DFT results

1. Cu2MoO4 in Fddd: r2SCAN volume 15 Å³/atom
2. Ti8FeNi3 in P4/mmm: r2SCAN field gradient Vzz (Fe) -0.51 ×10²¹ V/m², field gradient's asymmetry (Fe) 0.00
3. PbMgSSe in R-3m, R3m order with 12% unlike pairs: PBEsol density of states within about 0.4 eV of the Fermi level 0.049 states/eV per atom, energy relative to the R-3m order 3.496 meV/atom
4. Sr2ZnWO6 in P21/c: r2SCAN (remark: without LO-TO splitting) top optical phonon 840 cm-1; vs experimental value: highest zone-centre phonon = 855 cm⁻¹ (powder, Raman)
5. YCuS2 in Pnma, S vacancy (V_{S}), Wyckoff position 4c at (0.3, 0.25, 0.26): HSE06 (remark: further charges may be stable) transition level above valence band (+2/0) 1.29 eV, transition level below conduction band (+2/0) 1.38 eV
6. KTlAl2As4S10 in P1: r2SCAN shear modulus 11 GPa, Young's modulus 28 GPa
7. Na4Mn3NbS8 in R-3m: HSE06 computed band gap 0.0 eV
8. TaMo2N3 in R32: HSE06 longitudinal speed of sound in a polycrystal 7.663 km/s, transverse speed of sound in a polycrystal 4.312 km/s, elastic Debye temperature 659.9 K
9. YRh2GeSi in I4mm: r2SCAN electrons per atom (filled shells, Y 4d) 2.0, band centre from the Fermi level (filled shells, Y 4d) -2.90 eV, electrons per atom (filled shells, Rh 4d) 8.4, band centre from the Fermi level (filled shells, Rh 4d) -3.33 eV, electrons per atom (filled shells, Ge 4s) 1.3, band centre from the Fermi level (filled shells, Ge 4s) -9.72 eV
10. HfRh5As in P4/mmm: r2SCAN shear modulus 101 GPa, Young's modulus 263 GPa, Poisson ratio 0.30, density 12 g/cm³, hydrostatic bulk modulus 223 GPa, universal anisotropy index 0.30
11. Cu(110) grown on MgB7(011): r2SCAN+rVV10 shortest distance across 1.97 Å, interface dipole -0.47 eV
12. Ti2NbRh3 in P4/mmm, neutral Nb vacancy (V_{Nb}), relative to the pure elements, supercell of 24 atoms: HSE06 (remark: doubtful: it includes the strain energy of another functional's geometry) defect formation energy 2.3 eV
13. Cs2RbGe2Cl7 in C2/m: r2SCAN+rVV10 electron density of states mass 0.98 m_e, effective density of conduction states at 300 K 2.4e+19 per cm³, distance to the next conduction band 0.00 eV, hole mass 0.38 m_e, hole density of states mass 0.63 m_e, effective density of valence states at 300 K 1.2e+19 per cm³
14. ThOSe in P4/nmm: r2SCAN energy of formation -3.2 eV/atom
15. YInGe2O7 in C2, (001)-plane biaxial strain: +2%, cell clamped out of plane: PBEsol lowest optical phonon at the zone centre (negative if imaginary) 95.13 cm⁻¹, mean electronic relative permittivity 3.813, long-wavelength refractive index (mean over directions) 1.953
16. Sc2Se3 in Immm: r2SCAN rms displacement at 298 K (Sc, a) 0.085 Å, rms displacement at 298 K (Sc, b) 0.092 Å, rms displacement at 298 K (Sc, c) 0.099 Å, rms displacement at 298 K (Se, a) 0.084 Å, rms displacement at 298 K (Se, b) 0.109 Å, rms displacement at 298 K (Se, c) 0.095 Å
17. MgZn2S3 in Imm2, Fe on Mg's site: r2SCAN with HSE06 band edges unpaired electrons (charge +1) 5, unpaired electrons (charge 0) 4, unpaired electrons (charge -1) 3
18. TaPdTe2 in P2_1/c, sheet, 2 monolayers: r2SCAN+D3(BJ) cleavage energy 0.5 J/m2
19. Ba2MgFeO6 in Fm-3m: r2SCAN+U reflectance (450 nm) 32 %, reflectance (550 nm) 35 %, reflectance (633 nm) 28 %, reflectance (650 nm) 26 %
20. BaSr5S6 in C2/m: r2SCAN+rVV10 rms displacement along one axis at 0 K (Ba) 0.038 Å, rms displacement along one axis at 0 K (Sr) 0.043 Å, rms displacement along one axis at 0 K (S) 0.054 Å
21. 10H-ZnS, Zn-site Cu (Cu_{Zn}), Wyckoff site 2b, x = 1/3, y = 2/3, z = 0.4: r2SCAN with HSE06 band edges emission width at 300 K (electron capture at charge 0) 0.27 eV
22. CuInGeSe4 in I-4, electrons: HSE06 + spin-orbit coupling highest power factor over relaxation time (with a coefficient of at least 100 microvolt per K, 300 K) 1.7 ×10¹⁰ W/(m K² s), highest power factor over relaxation time (with a coefficient of at least 100 microvolt per K, 600 K) 5.5 ×10¹⁰ W/(m K² s), highest power factor over relaxation time (with a coefficient of at least 100 microvolt per K, 900 K) 28 ×10¹⁰ W/(m K² s)
23. AgCuHgSiS4 in I-4: r2SCAN mean Bader charge (Ag) 0.43 e, mean Bader charge (Cu) 0.56 e, mean Bader charge (Hg) 0.62 e, mean Bader charge (Si) 2.64 e, mean Bader charge (S) -1.06 e
24. Ca4Hg3Sb in I4/mmm: r2SCAN colour CIELAB (L*) 81, colour CIELAB (a*) 1, colour CIELAB (b*) 5, colour CIELAB (C*) 5